tetragonal barium tungstate / r²SCAN+rVV10 / calculated band gap 5.22 eV
tetragonal GeLaTa (1 0 0) surface [P4/nmm, #129], 8.1 Å film / optB88-vdW / calculated band gap 0.00 eV
triclinic BaF8FeSn2 [P-1, #2] / HSE06 / calculated band gap 3.41 eV
rhombohedral GePb3Se4 [R-3m, #166] / HSE06 / calculated band gap 0.45 eV
orthorhombic Al9Rh3Y2 [Cmcm, #63] / r2SCAN / calculated band gap 0.00 eV
rhombohedral CuS2Sc [R-3m, #166] / HSE06 / calculated band gap 2.40 eV [experiment: CuS2Sc (P3m1): band gap 2.05 eV (powder, diffuse reflection spectroscopy)]
rhombohedral Al2Ga3N4P [R3m, #160], +1% biaxial strain in the (10-10) plane / HSE06 / calculated band gap 0.00 eV
layered perovskite distrontium ruthenate [I4/mmm, #139] / AM05 / calculated band gap 0.00 eV
Cs2Na3Br5 [C2/m] / HSE06 / calculated band gap 5.24 eV
monoclinic Ca3Ce2HfP6 [C2/m, #12] / HSE06 / calculated band gap 0.75 eV
monoclinic AsRu2S2Sb [P2_1, #4] / LC-ωPBE / calculated band gap 6.36 eV
orthorhombic Fe2Ni [Immm, #71] / r²SCAN+SOC / calculated band gap 0.00 eV
rhombohedral Ba2BiI [R-3m, #166] / HSE06 / calculated band gap 1.51 eV
monoclinic AlCdCuS3 [Cm, #8] / HSE06 / calculated band gap 1.93 eV
orthorhombic AuGaTe2 [Ibam, #72] / SCAN / calculated band gap 0.00 eV
monoclinic ClNO6 [C2/c, #15] / HSE06 / calculated band gap 3.85 eV
monoclinic C4RhSc3 [C2/m, #12] / r2SCAN / calculated band gap 0.00 eV
tetragonal AuLi2TaTe4 [P-42m, #111] / HSE06 / calculated band gap 1.86 eV
AcPdSi3 [I4mm] / r2SCAN / calculated band gap 0.00 eV
rhombohedral Nb2Ta5 [R-3m, #166] / HSE06 / calculated band gap 0.00 eV
monoclinic Cl12CuMn5 [C2/m, #12] / HSE06 / calculated band gap 2.03 eV
CaCuSi2 [P63/mmc] / HSE06 / calculated band gap 0.00 eV
rhombohedral In2Pd3Sn3 [R-3m, #166] / HISS / calculated band gap 0.00 eV
orthorhombic EuO6Ta2 [Pnma, #62] / HSE06 / calculated band gap 0.92 eV
orthorhombic thallium tetrathiophosphate (Tl3PS4) [Pnma, #62], on the r2SCAN+rVV10 structure / DD-RSH-CAM with spin-orbit coupling / calculated band gap 2.72 eV [experiment: band gap 2.0 eV (from S K emission and absorption edges, error 0.2 eV, X-ray emission and absorption)]
cubic CuNaTe [F-43m, #216] / HSE06 / calculated band gap 1.70 eV
orthorhombic nickel niobate (NiNb2O6) [Pbcn, #60], on the r2SCAN+U structure / CAM-B3LYP / calculated band gap 7.24 eV [experiment: band gap 2.2 eV (columbite-type orthorhombic)]
tetragonal Ni8Sb (1 1 0) surface [I4/mmm, #139], 10.6 Å film / r2SCAN / calculated band gap 0.00 eV
Sr2AuO2Cl [R-3m] / r2SCAN / calculated band gap 2.97 eV
tetragonal CsH4KRb2 [P4/mmm, #123] / PBEsol+D3(BJ) / calculated band gap 1.82 eV
orthorhombic Ni4O5Zn (0 0 1) surface [Immm, #71], 21.9 Å film / HSE06 (remark: not the ground state) / calculated band gap 1.91 eV
CaZn4Se4Te [Imm2], +4.5% shear strain between [100] and [010] / LDA / calculated band gap 1.04 eV